1. BiCoRhO6 (space group P312): r²SCAN+U compression modulus 122 GPa
2. Ca₂MgZn (space group Cmcm): r2SCAN compression modulus 31 GPa
3. Fe (space group Fm-3m), at 2.5 GPa: PBEsol (remark: doubtful) compression modulus 332 GPa; vs measured: Fe (Im-3m) at ambient pressure: bulk modulus = 160 GPa (approximate value)
4. BaCu₁₃ (space group Fm-3c): r2SCAN compression modulus 111 GPa
5. Nd4SbTe3 (space group Cmmm): r²SCAN+rVV10 compression modulus 63 GPa
6. Cd3Zn2Te3Se2 (space group Cm): PET-MAD-S 1.6 (machine-learned potential) compression modulus 44 GPa
7. Sc₅AsS₅ (space group C2/m): r2SCAN compression modulus 86 GPa
8. Sr₂ZrTiN₄ (space group P4mm): PET-MAD-S 1.6 (machine-learned potential) compression modulus 116 GPa
9. Li₂Si₂O₅ (LS2) (space group Ccc2): r2SCAN compression modulus 83 GPa
10. NbWSi₂C₄ (space group P3m1): PET-OMAD-S (machine-learned potential) compression modulus 213 GPa
11. PbBiO2Cl (space group Cmcm): r2SCAN compression modulus 52 GPa; vs measured: PbBiO2Cl (tetragonal Sillen X, I4/mmm): bulk modulus = 56 GPa (powder, 300 K, high-pressure synchrotron XRD)
12. BaMn₄Sb₁₂ (space group Im-3): r²SCAN+rVV10 compression modulus 43 GPa
13. MgLa₂Pt₂Al₃ (space group Cm): PBEsol compression modulus 78 GPa
14. LiScO₂ (lithium scandium oxide) (space group Pnma): r2SCAN compression modulus 123 GPa
15. Sc₃Ir₂Zn (space group P4/mmm): PBEsol compression modulus 132 GPa
16. LaRu2B2 (space group Fddd): r2SCAN compression modulus 177 GPa
17. LiRuC₂O₆ (space group R-3): PET-OMat-S (machine-learned potential) compression modulus 78 GPa
18. Sc₄AuGa₁₂ (space group Im-3m): r2SCAN compression modulus 90 GPa
19. BaMnF₄ (barium manganese tetrafluoride) (space group Cmc2₁): AM05, Reuss's bound, as under hydrostatic pressure compression modulus 52 GPa
20. HgTi3N2 (space group P63/mmc): r2SCAN compression modulus 183 GPa
21. FeIr3 (space group P63/mmc): r2SCAN compression modulus 306 GPa
22. Nb₂Ni₃Rh₃ (space group Pmmm): r2SCAN compression modulus 249 GPa
23. Hf2TaZrS8 (space group P3m1): r²SCAN+rVV10 compression modulus 40 GPa
24. CeRh₂B₂C (space group I4/mmm): r2SCAN compression modulus 206 GPa
25. ScMgAgAu (space group F-43m): r2SCAN compression modulus 94 GPa
26. CuVMoO₆ (space group P-1): r²SCAN+U+rVV10 compression modulus 103 GPa
27. CsLiS (space group R-3m): PBEsol compression modulus 6 GPa
28. Ga4P2AsSb (space group I-4): SevenNet-0 (machine-learned potential) compression modulus 62 GPa
29. TiMoO₄F₂ (space group P1): r²SCAN+rVV10 compression modulus 36 GPa
30. PtO (space group P42/mmc): r2SCAN compression modulus 211 GPa
31. Nb₃C (space group Pmmn): r2SCAN compression modulus 206 GPa
32. C₂₀H₂₂N₂O₁₀ (space group P-1): r²SCAN+rVV10 compression modulus 18 GPa